Reported measurements

LiZn (δ'', cF16, Fd-3m, Z = 8) | lab-measured | conventional cell volume 241 Å³
Rb2MnCl6 (Fm-3m, 36 atoms per cell, powder X-ray diffraction) | lab-measured | conventional cell volume 952 Å³
NH7CuC5O5S (P212121, 80 atoms per cell, 293 K, diffraction) | lab-measured | conventional cell volume 793 Å³
Sc3OsC4 (Immm, 16 atoms per cell, 293 K, X-ray diffraction) | lab-measured | conventional cell volume 184 Å³
CoO (rock salt, Fm-3m, 8 atoms per cell) | lab-measured | conventional cell volume 77 Å³
SrCa2WN4 (Pbca, Z = 8, diffraction) | lab-measured | conventional cell volume 1080 Å³
Ta2VC2 (tetradymite type, R-3m, hexagonal axes, 15 atoms per cell) | lab-measured | conventional cell volume 175 Å³
MgAg (Pm-3m, Z = 1, diffraction) | lab-measured | conventional cell volume 36 Å³
CoFe2O4 (spinel, Fd-3m, 56 atoms per cell, ceramic, XRD) | lab-measured | conventional cell volume 590 Å³
Ni (fcc, Fm-3m, 4 atoms per cell, 298 K, 99.99% Ni) | lab-measured | conventional cell volume 44 Å³
H6C5N4O (P21, 64 atoms per cell, 295 K, diffraction) | lab-measured | conventional cell volume 599 Å³
Cs2AgI3 (Pnma, 24 atoms per cell, diffraction) | lab-measured | conventional cell volume 1100 Å³
Ag (fcc, Fm-3m, 4 atoms per cell) | lab-measured | conventional cell volume 68 Å³
TmMnO3 (hexagonal, P63cm, Z = 6) | lab-measured | conventional cell volume 363 Å³
HgTe (coloradoite, F-43m, 8 atoms per cell) | lab-measured | conventional cell volume 268 Å³
FePO4 (hexagonal, P3121, Z = 3) | lab-measured | conventional cell volume 247 Å³
Tl (β, bcc, Im-3m, 2 atoms per cell) | lab-measured | conventional cell volume 58 Å³
MgH2 (rutile, P42/mnm, Z = 2, powder, synchrotron XRD) | lab-measured | conventional cell volume 62 Å³
UFe3B2 (P6/mmm, Z = 1, X-ray diffraction) | lab-measured | conventional cell volume 66 Å³
ThMn2 (MgZn2 type, P63/mmc, Z = 4) | lab-measured | conventional cell volume 232 Å³
Cs2ZrCl6 (Fm-3m, 36 atoms per cell, 12 K, powder X-ray diffraction) | lab-measured | conventional cell volume 1100 Å³
Ca2Mg5Si8O22F2 (C2/m, Z = 2, diffraction) | lab-measured | conventional cell volume 898 Å³
CeRu3C (perovskite (C-filled Cu3Au type), Pm-3m, Z = 1) | lab-measured | conventional cell volume 71 Å³
Mg3P2 (D5_3 (bixbyite type), Ia-3, 80 atoms per cell) | lab-measured | conventional cell volume 1740 Å³